Simulation summary

NaAg3HfTe4 (No. 215), uniaxial strain ε = +2.4% along [001] by HSE06 -> calculated direct band gap 2.936 eV, hole effective mass (harmonic mean over directions) 0.520 m_0, E_strain 2.452 meV per atom, uniaxial stress (+ tensile, − compressive) 0.659 GPa
SiH2Br2 (No. 15) by GW (G0W0@HSE06) -> calculated direct band gap 7.892 eV
MgSiO3 (No. 12), ε_biax = +2.4% in the (001) plane, all other strains zero by HSE06 -> calculated direct band gap 6.419 eV [measured: unstrained MgSiO3 (enstatite, Pbca): band gap = 8.8 eV (300 K, normal-incidence specular reflectance)]
Mg3Bi2, (0001) film, about 14 Å thick, with Sb for the outermost Bi by HSE12s -> calculated direct band gap 0.683 eV
Cu2ZnSiSe2Te2 (No. 42), uniaxial strain ε = +2% along [001] by HISS -> calculated direct band gap 1.373 eV, E_strain 1.578 meV per atom, uniaxial stress (+ tensile, − compressive) 1.084 GPa
HfZr2SiC4 (No. 156) by r²SCAN -> calculated direct band gap 1.184 eV
InSiO3 (P-31m) by TASK -> calculated direct band gap 3.539 eV
AlSiS (No. 166), +1.5% equibiaxial strain in (0001) by HSE06+D3(BJ) -> calculated direct band gap 2.233 eV
KCaSbI6 (P312), (11-20) surface, 11.8 Å film by HSE06 -> calculated direct band gap 2.765 eV
ordered Al2.5Ga0.5P0.5Sb1.5Bi (No. 8) by HSE06 -> calculated direct band gap 0.767 eV
ordered Mg0.5Cd0.5S0.5Se0.5 (No. 156), P = 8 GPa by PBEsol -> calculated direct band gap 1.652 eV
quartz (SiO2) (No. 154), +1.2% shear, axes [11-20] and [0001] by DD-RSH-CAM -> calculated direct band gap 11.10 eV, median energy of optical excitations 18.96 eV [measured: unstrained SiO2 (P42/mnm): optical gap = 8.75 eV (single crystal, 290 K, optical absorption threshold)]
ZrGeO4 (No. 65), uniaxial strain ε = -1.5% along [100] by HSE06 -> calculated direct band gap 3.149 eV
ordered Ba0.5Ca0.5Ga2O4 (No. 44), P = 15 GPa by r²SCAN -> calculated direct band gap 4.127 eV
AgAlSe2 (P-4m2) by LDA -> calculated direct band gap 0.805 eV [measured: AgAlSe2 (I-42d): band gap = 2.55 eV]